Q: What does r2SCAN+rVV10 give for N1 Na1 O3 (Pnma)?
A: The atomic volume is 11.5 Å3/atom.
In experiments on N1 Na1 O3 (R-3c), the volume is 12.50 Å³/atom (diffraction).

Task: estimate the EAM (force field) result for D022 TaAl3 (I4/mmm) (-1.2% biaxial strain in the (110) plane).
Answer: atomic volume 16.6 Å3/atom
In the lab, unstrained TaAl3 (I4/mmm) shows a volume of 15.75 Å³/atom (293 K, diffraction).

Q: What does PBEsol give for HfC2 (P6/mmm)?
A: The atomic volume is 9.3 Å3/atom.

Task: estimate the r2SCAN result for Tm6 Zn23 (Fm-3m).
Answer: atomic volume 16.6 Å3/atom

Q: What does LDA give for Cu1 Mo1 (P4/nmm)?
A: The atomic volume is 13.3 Å3/atom.

Task: estimate the PBE result for Te3 Y2 (P2<sub>1</sub>/m).
Answer: atomic volume 37.1 Å3/atom

Q: What does PBE give for Ge2 Sn1 Zr1 (P3m1)?
A: The atomic volume is 24.4 Å3/atom.

Q: What does PET-OMat-S (machine-learned potential) give for Pb1 S1 Sn1 Te1 (Pmmn)?
A: The atomic volume is 30.0 Å3/atom.

Q: What does vdW-DF-cx give for calcite-type GaBO3 (R-3c)?
A: The atomic volume is 8.8 Å3/atom.
When GaBO3 (R-3c) is measured, the volume is 8.53 Å³/atom (100 K, diffraction).

Q: What does r2SCAN give for Y3InN (Pm-3m)?
A: The atomic volume is 22.2 Å3/atom.

Task: estimate the r2SCAN+rVV10 result for Rb2CoI4 (P21/m).
Answer: atomic volume 41.6 Å3/atom
In experiments on it, the volume is 43.51 Å³/atom (diffraction).

Q: What does r2SCAN give for rhombohedral Cr2S3 (R-3)?
A: The atomic volume is 17.2 Å3/atom.

Task: estimate the PBEsol result for rock-salt ScAs (-1% biaxial strain in the (001) plane).
Answer: atomic volume 19.5 Å3/atom
Experiment gives unstrained ScAs (Fm-3m) a volume of 20.39 Å³/atom (diffraction).

Task: estimate the r2SCAN+rVV10 result for BaSiS3 (Pnma).
Answer: atomic volume 24.1 Å3/atom

Q: What does r2SCAN give for Al1 Ca1 Zn1 (Pnma)?
A: The atomic volume is 21.4 Å3/atom.

Q: What does PBEsol give for Mn1 Os1 (P4/mmm)?
A: The atomic volume is 12.6 Å3/atom.

Q: What does PET-OMAD-S (machine-learned potential) give for Au2 In1 Pd1 (P3m1)?
A: The atomic volume is 17.6 Å3/atom.

Task: estimate the r2SCAN result for ScMo2 (Fd-3m).
Answer: atomic volume 18.1 Å3/atom

Q: What does PBE give for Hf1 N2 Zr1 (Pmmn) (+2% biaxial strain in the (001) plane)?
A: The atomic volume is 12.3 Å3/atom.

Q: What does r2SCAN give for L21 NbRu<sub>2</sub>Al (at 6 GPa)?
A: The atomic volume is 14.4 Å3/atom.
In the lab, NbRu2Al (Fm-3m) at ambient pressure shows a volume of 14.43 Å³/atom (diffraction).

Q: What does Vashishta (force field) give for wurtzite SiC (at 6 GPa)?
A: The atomic volume is 9.9 Å3/atom.
As measured, SiC (P63mc) at ambient pressure has a volume of 10.34 Å³/atom (diffraction).

Q: What does r2SCAN give for Co3 Fe2 Ni1 Si2 (P-4m2)?
A: The atomic volume is 11.0 Å3/atom.

Q: What does r2SCAN give for SrInPbH (P63mc)?
A: The atomic volume is 26.9 Å3/atom.

Task: estimate the r2SCAN+U result for Na2Cd3Mo3F18 (C2).
Answer: atomic volume 15.3 Å3/atom